Simulation summary

## ε-Ti2N, +1.5% uniaxial deformation along [110]
HSE06 results
volume: 12.2 Å³ per atom
observed: unstrained Ti2N (P42/mnm): volume = 12.37 Å³/atom (diffraction)